Computed values

compound	symmetry	system	method	remark	result	observed
tetragonal CeRhIn4Sb	P4/mmm	-	r²SCAN+rVV10	-	ρ 8.27 g/cm3; decomposition energy ΔEd (compound minus competing phases) 25 meV/atom; crystal binding energy relative to isolated atoms 3.96 eV/atom; DOS(EF) 0.52 per eV per atom	-
tetragonal Ni6IrPt	P4/mmm	-	r2SCAN	-	logarithmic volume derivative of the magnetic moment 1.28; bulk modulus B 230 GPa	-
hexagonal GaN	-	Ca_Ga–Mg_Ga	HSE06	the host may rearrange around Ca_Ga–Mg_Ga(+1)	Eb for EF at the VBM (positive means attraction) 0.74 eV	-
hexagonal Mn5Ge3	P6_3/mcm	-	PBEsol	-	minority-spin electron-phonon coupling constant λ 1.47; electron–phonon transport coupling constant λtr for minority-spin carriers 1.25	-
Sc6AsP2Sb3	C2/m	-0.5% biaxial strain in the (010) plane	r²SCAN+SOC	-	density of states within about 0.4 eV of the Fermi energy 0.196 states/eV per atom	-
orthorhombic SrCr2O4	Pnma	-	r²SCAN+U	-	shear elastic modulus 109 GPa; Young modulus 273 GPa	-
trigonal AlGeO3	P-31m	gap: G0W0	G0W0@r²SCAN	-	minimum vertical gap from one-shot GW before the excitonic correction 6.24 eV	-
Sn2Si2CGe3	Cmm2	-	SCAN	-	density of states within about 0.2 eV of the Fermi energy 0.123 states/eV per atom	-
cubic Fe17Ni12	I-43m	-	r²SCAN+DMFT at 600 K with a fixed double counting	-	smaller of the magnetic-ion shares of the valence and conduction band edge states in DMFT, taken as 0 when no gap exists or a wide band sets it 0.00 %; site-averaged persistent magnetic moment μ_Fe in DMFT 1.94 Bohr magnetons	-
H2SeO3	P212121	-	r²SCAN+rVV10 shifted to the HSE06 gap	-	n∞ 1.75; ε∞ 3.05; refractive index at 589 nm 1.77; optical birefringence (λ → ∞) 0.130; birefringence at 589 nm 0.141; Abbe coefficient 43	-
orthorhombic ordered Cd0.2Hg0.6Zn0.2Se	Imm2	-	PET-MAD-S 1.6 (machine-learned potential)	-	formation energy -0.47 eV/atom	-
orthorhombic Y2Ni3Sn5	Cmc2_1	-	r2SCAN	-	average Bader charge of Y 1.61 e; average Bader charge of Ni -0.70 e; average Bader charge of Sn -0.22 e	-
Cu2Sb-type MnAlGe	P4/nmm	-	r2SCAN	-	average Bader charge of Mn -0.03 e; average Bader charge of Al 1.53 e; average Bader charge of Ge -1.50 e	-
Mo2IrCo2Pt3	Pmm2	-	v2-sregTM	-	total magnetic moment per atom 0.55 μB per atom	-
tetragonal BaSeS2	P-42_1m	-	r²SCAN and r²SCAN+rVV10	-	static dielectric constant ε0 12.1	-
Er9Fe10Ge10	Immm	-	r2SCAN	-	mean atomic volume 17.6 A^3/atom	-
monoclinic GdBiO3	Cm	-	PBEsol	-	max. atomic spin moment ms 6.838 Bohr magnetons	-
SrAlSiN3	P21	electrons	HSE06 + SOC	-	Seebeck coefficient (1e+18 cm⁻³ doping, 900 K) -749 uV/K; Seebeck coefficient (1e+19 cm⁻³ doping, 900 K) -551 uV/K; Seebeck coefficient (1e+20 cm⁻³ doping, 900 K) -355 uV/K; Seebeck coefficient (1e+21 cm⁻³ doping, 900 K) -176 uV/K	-
rhombohedral PbSnTe2	R-3m	-	HSE06 + SOC	-	Seebeck coefficient at zero doping and 300 K with 1/τ(E) ∝ DOS(E) 1 uV/K; Seebeck coefficient at zero doping and 600 K with 1/τ(E) ∝ DOS(E) -8 uV/K; Seebeck coefficient at zero doping and 900 K with 1/τ(E) ∝ DOS(E) -13 uV/K	-
triclinic PdSCl2	P-1	-	r²SCAN+rVV10	-	distance to the convex hull 14 meV/atom; crystal binding energy relative to isolated atoms 3.07 eV/atom; ρ 3.91 g/cm3	-
rhombohedral SrLa2SnO6	R-3	-3% uniaxial strain along [11-20]	r2SCAN	-	lowest zone-centre optic mode frequency (negative when imaginary) 96.80 cm⁻¹; average ε∞ 4.030; long-wavelength refractive index n∞ averaged over polarisation directions 2.008	-
tetragonal Ni4PtAl5	P4/mmm	-	r2SCAN	-	shear elastic modulus 70.8 GPa; Young modulus 188 GPa; lateral contraction ratio ν 0.33; ρ 7.64 g/cm3; bulk modulus B 182 GPa; universal anisotropic index 2.6	Ni4PtAl5 (alloy, Pm-3m): Young's modulus = 184 GPa (scanning acoustic microscopy and depth-sensing indentation)
tetragonal Sr2CuAu4Si3	P-4m2	-	r2SCAN	-	lightness in the CIE L*a*b* color space 78; a* value 1; b* coordinate in CIELAB colour space -4; chroma C* 4	-
trigonal MgAl2H8	P-3m1	-	GW (G0W0@r²SCAN)	-	theoretical direct band gap 8.04 eV; quasiparticle weight at the valence band maximum 0.79; quasiparticle weight at the conduction band minimum 0.83	-
hexagonal TcRu	P-6m2	-	r2SCAN	-	shear elastic modulus 189 GPa; Young modulus 477 GPa	-
trigonal GaAlNBi	P3m1	-	PET-MAD-S 1.6 (machine-learned potential)	-	formation energy -0.10 eV/atom	-
tetragonal SrRhPdSnSb	P4/nmm	-	r2SCAN	-	Sr 4d contribution to N(EF) in states per eV per Sr atom 0.56; Rh 4d contribution to N(EF) in states per eV per Rh atom 0.67; Pd 4d contribution to N(EF) in states per eV per Pd atom 0.44; Sn 5s contribution to N(EF) in states per eV per Sn atom 0.043; Sn 5p contribution to N(EF) in states per eV per Sn atom 0.54; Sb 5s contribution to N(EF) in states per eV per Sb atom 0.053	-
triclinic VO(SeO3)·H2O	P-1	-	r²SCAN+U+rVV10 shifted to the HSE06 gap	-	n (λ = 589 nm, E at 43° to a) 1.84; refractive index at 589 nm at 33° to the c axis 1.91; refractive index for 589 nm light polarised at an angle of 22° to the b-axis 2.05	-
tetragonal Ga2Se3	I4_1md	-	r²SCAN and r²SCAN+rVV10	-	refractive index n⊥ for polarisation normal to c 2.389; refractive index for light polarized along the c axis 2.314	Ga2Se3 (F-43m): refractive index = 2.7 (Wemple-DiDomenico fit to the index from reflectance below the gap)
cubic LaFeF6	Fm-3m	-	r²SCAN+U	-	energy offset ΔE to the next same-spin valence band 0.01 eV	-
hexagonal C(0001) on top of Ge2Sb2Te5(0001)	-	-	r²SCAN+rVV10 with HSE06 band edges	this method failed a lab check: a barrier's change between two metals on one substrate	Schottky barrier height for electrons 0.255 eV; Schottky barrier height for holes 0.0783 eV	-
Ni2AuSi4	R-3m	-	r2SCAN	-	elastic modulus c11 265 GPa; elastic modulus c12 134 GPa; elastic modulus c13 75.5 GPa; elastic modulus c33 356 GPa; elastic modulus c44 35.2 GPa; elastic modulus c14 -3.1 GPa	-